{"compound": "Ti2CBi2", "space_group": "R-3m", "method": "vdW-DF-cx", "E_form [eV per atom]": -0.55}
{"compound": "C17H14O3", "space_group": "Cmc21", "method": "r²SCAN+rVV10", "E_form [eV per atom]": -0.17}
{"compound": "TlCuSe2", "space_group": "I-42d", "method": "DFT-LDA", "E_form [eV per atom]": -0.20, "lab value": "formation enthalpy -98 kJ/mol (at 298 K, by electromotive force measurements)"}
{"compound": "tetragonal LuAu₂", "space_group": "I4/mmm", "method": "BEEF-vdW", "E_form [eV per atom]": -0.81}